Simulation summary

Formula & Symmetry & Case & Method & Remark & Result & measured \\
\hline
Ba$_2$VO$_4$ & Fmmm & - & DFT (PBEsol) & - & electronic DOS in a window of about ±0.4 eV centered on the Fermi energy 0.351 states/eV per atom; spin polarization ratio near the Fermi energy 69.31 %; largest on-site spin moment 0.690 μB & - \\
BaYAuTe$_3$ & Cmcm & H interstitial (H$_\text{i}$) & the study of a defect (r²SCAN+rVV10, against HSE06's band edges) & - & mid-gap defect formation energy in the most favourable chemical-potential limit 1.91 eV & - \\
Ti$_2$Ge$_3$Si & C222$_1$ & (130) facet, top layer Ti$_2$Ge$_3$Si, then Ti$_2$Ge$_3$Si & r2SCAN meta-GGA & - & surface energy per unit area 1.4 J m-2 & - \\
Cu$_2$HgSiS$_3$Se & Cm & - & DFT-LDA & - & average volume per atom 19 Å³/atom & - \\
ZnAl$_3$ & Pm-3m & - & r2SCAN meta-GGA & - & orbital-resolved DOS at E$_F$ for Zn 3d (eV⁻¹ per Zn atom) 0.019; orbital-resolved DOS at E$_F$ for Al 3p (eV⁻¹ per Al atom) 0.25 & - \\
Ta$_2$C & Pnma & (001) facet, top layer a half layer of Ta, then C, C and 4 Ta & r2SCAN meta-GGA & - & out-of-plane displacement of outer tantalum atoms (positive away from the slab centre) -0.13 Å & - \\
Cr3SnO8 & P2 & - & r2SCAN meta-GGA & - & calculated energy gap 0.0 eV & - \\
Ba3LuRu2O9 & P63/mmc & - & r2SCAN meta-GGA & - & C11 225 GPa; C12 80.4 GPa; C13 89.0 GPa; C33 244 GPa; C44 50.1 GPa & - \\
K$_3$Li$_2$HgF$_9$ & P-3m1 & - & r2SCAN meta-GGA & - & calculated lowest direct bandgap 0.31 eV; calculated electronic band gap E$_g$ with SOC included 0.23 eV & - \\
MgScGa & Pnma & - & TM & - & calculated energy gap 0.0 eV & - \\
BaW$_2$TeO$_9$ & P2$_1$ & - & r2SCAN meta-GGA & - & C46 -2.9 GPa & - \\
Tb$_7$MnBr$_{12}$ & R-3 & - & r²SCAN+rVV10 & - & net non-4f magnetic moment 0.00 μB per formula unit & - \\
B20 CoSi & - & - & r2SCAN meta-GGA & - & Co RMS displacement per axis at 0 K 0.036 Å; Si RMS displacement per axis at 0 K 0.044 Å & - \\
cubic Ca(111)/rhombohedral KErS$_2$(0001) interface & - & - & r²SCAN+rVV10 with HSE06 band edges & this method failed a lab check: a barrier's change between two metals on one substrate; 4f levels left out & n-SBH 2.95 eV; p-SBH 0.245 eV & - \\
SrGa2Te4 & Cccm & - & r²SCAN+rVV10 & - & Sr RMS displacement per axis at 298 K 0.131 Å; Ga RMS displacement per axis at 298 K 0.116 Å; Te RMS displacement per axis at 298 K 0.115 Å & - \\
Zn5TeSe4 & I-4m2 & Te on Zn's site, site 4e at 0 0 0.19 & DD-RSH-CAM & further charges may be stable & (+2/+1) double donor level above the valence band 0.59 eV; (+2/+1) double donor level below the conduction band 2.02 eV; (+1/0) donor level above the valence band 0.89 eV; (+1/0) donor level below the conduction band 1.71 eV; (0/-2) transition level above the valence band 2.17 eV; (0/-2) transition level below the conduction band 0.44 eV & - \\
HfZrAuC & R3m & - & r2SCAN meta-GGA & - & magnitude of the Zr spin magnetic moment with spin-orbit coupling 0.16 μB; total spin magnetization with SOC 0.75 μB per formula unit & - \\
LaYTe$_3$ & Cmcm & - & HSE06 hybrid DFT & - & calculated energy gap 0.6 eV & - \\
Ca$_3$(AsO$_4$)$_2$ & C2/m & - & HSE06 hybrid DFT & - & calculated lowest direct bandgap 5.61 eV; calculated electronic band gap E$_g$ with SOC included 5.48 eV & - \\
Cs2Rb3NpS6 & C2/m & - & r²SCAN+rVV10 & - & mean Bader atomic volume of cesium 38.2 Å^3; mean Bader atomic volume of rubidium 30.4 Å^3; mean Bader atomic volume of neptunium 16.8 Å^3; mean Bader atomic volume of sulfur 35.7 Å^3 & - \\
VMn$_2$Co$_5$ & I4/mmm & - & r2SCAN meta-GGA & - & vanadium electric field gradient (V$_{zz}$) 0.57 ×10²¹ V/m²; η$_Q$(V) 0.00; V quadrupolar coupling magnitude 0.718 MHz; max. NQR freq. (V) 0.154 MHz; manganese electric field gradient (V$_{zz}$) 0.64 ×10²¹ V/m²; η$_Q$(Mn) 0.00 & - \\
Nb$_2$Ir$_2$Au & P4/mbm & - & r2SCAN meta-GGA & - & ε$_1$ at 633 nm 8.1; imaginary part of the dielectric constant at a wavelength of 633 nm 23 & - \\
antiperovskite Li$_3$OBr & - & mobile electrons & r²SCAN+SOC & - & Seebeck coefficient at 300 K and a carrier concentration of 1e+18 cm⁻³ -499 μV/K; Seebeck coefficient at 300 K and a carrier concentration of 1e+19 cm⁻³ -303 μV/K; Seebeck coefficient at 300 K and a carrier concentration of 1e+20 cm⁻³ -128 μV/K; Seebeck coefficient at 300 K and a carrier concentration of 1e+21 cm⁻³ -38 μV/K & - \\
LaPd$_4$Sb & Cmmm & - & r2SCAN meta-GGA & - & lightness (L*) 77; color coordinate a* 2; b* 6; chroma in the CIE L*a*b* colour space 7 & - \\
selenium substitution for phosphorus at the TiN(001)/InP(001) interface & - & 1.43×10¹⁴ atoms/cm² & r2SCAN meta-GGA & the Fermi level reaches a band edge; a lone dopant may differ; an idealized interface; this method failed its lab check on Si and Ge & Schottky barrier height change for electrons relative to the clean interface 0.23 eV & - \\
YZr$_2$InN & P4/mmm & - & r2SCAN meta-GGA & - & lightness (L*) 79; color coordinate a* -3; b* -2; chroma in the CIE L*a*b* colour space 3 & - \\
Cu3Au-type Pt$_3$Sn & - & +1% (001) biaxial strain & HSE06 hybrid DFT & - & minimum optical phonon frequency ω$_{min}$ at the Γ point (imaginary modes negative) 87.08 1/cm & - \\
cotunnite-type BaI$_2$ & - & - & revPBE & - & cell length a 9.072 Å; unit-cell parameter b 5.622 Å; c 11.265 Å & a = 8.922, b = 5.304, c = 10.695 Å (quoted from Brackett et al., on the paper's own axes) \\
Nb$_2$CAs MAX phase & - & - & r²SCAN+rVV10 & without LO-TO splitting & highest Γ-point phonon frequency 606 1/cm & - \\
LaNiAu$_2$ & Cmcm & (001) facet, 3.7 Å slab & vdW-DF-C09 & - & work function 4.3 eV & - \\
Sr$_3$In$_2$N$_4$ & Pnna & - & HSE06 hybrid DFT & - & formation energy -0.3 eV atom⁻¹ & - \\
NbIn2 & P4/mmm & - & r2SCAN meta-GGA & - & mean Bader atomic volume of niobium 18.5 Å^3; mean Bader atomic volume of indium 23.2 Å^3 & - \\